Sr5Ir6O18 (Im-3) by r2SCAN meta-GGA => D(EF) 0.46 per eV per atom
Y4RuTe3 (Cmmm) by r2SCAN+rVV10 => CIELAB lightness L* 69, CIELAB a* -7, b* value 10, CIELAB chroma C* 12
BaMgMnF7 (P21/c), (10-3) surface, terminated by half a layer of BaMgMnF7 over BaMgMnF7 and BaMgMnF7 by r2SCAN+U => Δz of surface Ba (positive away from the slab center) -0.21 Å, Δz of surface Mn (positive away from the slab center) -0.48 Å, Δz of surface Mg (positive away from the slab center) -0.61 Å
Li3PO4 (I-42m) by r2SCAN meta-GGA => crystallographic density Dx 2.533 g/cm³, average nearest-neighbour interatomic distance 1.697 Å, a-axis lattice constant 4.314 Å, unit-cell parameter c 8.158 Å, Li-site bond length averaged over the 4 nearest neighbours 1.951 Å; vs experimental value: Li3PO4 (phase not stated): density = 2.45 g/cm³
ZrFeIn5 (P4/mmm) by r2SCAN meta-GGA => Zr 4d partial density of states at the Fermi level per eV per Zr atom 0.73, Fe 3d partial density of states at the Fermi level per eV per Fe atom 0.82, In 5s partial density of states at the Fermi level per eV per In atom 0.039, In 5p partial density of states at the Fermi level per eV per In atom 0.20
Y10NiCd3 (P63/mmc) by r2SCAN meta-GGA (remark: metallic, and in good metals electrons carry most of the heat) => ratio of bulk modulus to shear modulus 1.87, longitudinal wave velocity 4.10 km s⁻¹, shear wave velocity 2.29 km s⁻¹, average acoustic velocity 2.55 km s⁻¹, TD 249 K, minimum lattice contribution to the thermal conductivity 0.52 W/m·K
In2SSeTe (Pm) by r2SCAN+D3(BJ) => E_form -0.62 eV per atom
Sr2CoSbO6 (I4/mmm) by r2SCAN+U => average net Bader charge per Sr atom 1.64 e, average net Bader charge per Co atom 1.81 e, average net Bader charge per Sb atom 3.07 e, average net Bader charge per O atom -1.36 e
Mg6Cu2Zn (Immm) by r2SCAN meta-GGA => Drude plasma frequency 5.44 eV, Fermi-surface rms average of vF 8.10 ×10⁵ m/s, figure of merit ρ0λ 14.4 ×10⁻¹⁶ Ω m², minimum plasma energy ħω_p 4.83 eV, ħω_p (max) 6.09 eV, product of resistivity and electron mean free path along the most favourable axis 11.7 ×10⁻¹⁶ Ω m²
PtRh3Te8 (C2/m) by r2SCAN+rVV10 => product of resistivity and electron mean free path along the least favourable axis 24.4 ×10⁻¹⁶ Ω m²
monolayer WSe2 on Ni(100) by r2SCAN+rVV10 => ideal work of separation (unrelaxed) 1.23 J m-2, interlayer distance 2.23 Å, contact work function 5.08 eV, shift of the vacuum level caused by the 2D overlayer -0.787 eV
Ba4Mn3O7(BO3) (Amm2) by r2SCAN+U => E_hull 9 meV per atom, crystallographic density Dx 5.82 g/cm³
Sn(100) on top of MoB2(10−14) (rhombohedral MoB2 structure) by r2SCAN+rVV10 => reversible work per unit area to separate the interface into two free surfaces 1.93 J m-2, work of adhesion (capped at twice the metal surface energy) 1.19 J m-2, contact angle (CA) 0 degrees, interfacial distance 2.18 Å
MgMnPtO6 (P-31c) by r2SCAN meta-GGA (remark: metallic, and in good metals electrons carry most of the heat) => ratio of bulk modulus to shear modulus 1.90, longitudinal wave velocity 7.01 km s⁻¹, shear wave velocity 3.89 km s⁻¹, average acoustic velocity 4.34 km s⁻¹, TD 604 K, minimum lattice contribution to the thermal conductivity 1.8 W/m·K
BaTiN2 (P4/nmm) by DD-r2SCANH with spin-orbit coupling => computed band-gap energy 1.83 eV
RbBiNb2O7 (Pmc21) by r2SCAN shifted to the HSE06 gap => RI at 589 nm (along a) 2.16, refractive index along the b axis at 589 nm 2.17, refractive index for 589 nm light polarised parallel to the c-axis 2.14
Ba2Ag3ZnAl4 (P-4m2) by GGA-PBEsol => a-axis lattice constant 4.542 Å, unit-cell parameter c 10.96 Å
CaNiAu5As3 (P1) by r2SCAN meta-GGA => crystallographic density Dx 11.49 g/cm³, formation energy with respect to competing phases 125 meV per atom, E_coh per atom 3.50 eV per atom, total density of states (TDOS) at EF 0.31 per eV per atom
Al2SiSe (I-42d) by r2SCAN meta-GGA (remark: signs depend on the cell's orientation) => r63 (electronic contribution) 2.16 pm/V, r41 (electronic contribution) 2.08 pm/V
Sr2PdAgN (P4/mmm) by r2SCAN meta-GGA => C11 105 GPa, C12 20.4 GPa, C13 43.2 GPa, C33 160 GPa, C44 23.8 GPa, C66 23.5 GPa
Rb3KRh2O6 (C2/m) by r2SCAN meta-GGA => number of electrons in occupied 4p states per Rb atom 6.0, rubidium 4p band centre (filled states only, valence band top at zero) -10.96 eV, number of electrons in occupied 3p states per K atom 5.9, potassium 3p band centre (filled states only, valence band top at zero) -13.10 eV, number of electrons in occupied 4d states per Rh atom 7.0, rhodium 4d band centre (filled states only, valence band top at zero) -3.93 eV
Ba2HgSbP (P21/m) by r2SCAN+rVV10 shifted to the HSE06 gap => computed absorption onset relative to the band gap 0.36 eV, direct absorption onset at α = 10 μm⁻¹ 1.66 eV, direct optical absorption coefficient α at λ = 589 nm 31 per μm, ideal solar cell efficiency for a 0.5 μm thick absorber with direct absorption only 18.3 %
Sc5RuAl2 (Pbam) by r2SCAN meta-GGA => width of the hyperbolic region 0.00 eV, avg. Im ε_inter for λ from 800 to 2500 nm 36
W2FeB2 (P4/mbm) by r2SCAN meta-GGA => bulk modulus B 318 GPa
RuAl12 (Im-3) by r2SCAN meta-GGA => real permittivity ε′ at 633 nm -16, imaginary part of the dielectric function at 633 nm 48
Cs2Cu2IrO6 (R-3m) by r2SCAN+U => imaginary part of the interband dielectric function at 0.5 eV 29, imaginary part of the interband dielectric function at 0.75 eV 35, imaginary part of the interband dielectric function at 1 eV 13, imaginary part of the interband dielectric function at 1.25 eV 5.5, imaginary part of the interband dielectric function at 1.5 eV 3.5, imaginary part of the interband dielectric function at 2 eV 3.6
CaPtZn (Cmcm) by r2SCAN meta-GGA => D(EF) 0.37 per eV per atom
wurtzite GaP, under biaxial strain of +2.4% in the (10-10) plane by HSE06 hybrid DFT => computed minimum vertical band gap 2.135 eV; vs experimental value: GaP (P63mc): band gap = 2.19 eV (nanostructure, film, 10 K, photoluminescence excitation)
AgCu6Ge (P-6m2) by DFT-LDA => electronic DOS in a window of about ±0.2 eV centered on the Fermi energy 0.304 states/eV per atom
Ni5PdS8 (F-43m) by r2SCAN meta-GGA => number of electrons in occupied 3d states per Ni atom 8.5, normalized first moment of the occupied Ni 3d projected density of states about EF -2.88 eV, number of electrons in occupied 4d states per Pd atom 8.9, normalized first moment of the occupied Pd 4d projected density of states about EF -3.49 eV, number of electrons in occupied 3p states per S atom 4.5, normalized first moment of the occupied S 3p projected density of states about EF -4.49 eV
Rh2NiAl (Fm-3m), (110) surface, 10.4-Å-thick slab by GGA-PBEsol => electronic DOS in a window of about ±0.2 eV centered on the Fermi energy 1.119 states/eV per atom, spin polarization near EF -30.35 %, maximum local spin moment 0.853 Bohr magnetons
hexagonal NdGa2(10-11)/trigonal Cs2PtC2(10-10) stack by r2SCAN+rVV10 => shortest nearest-neighbour distance across the interface 3.58 Å, interfacial dipole shift 2.27 eV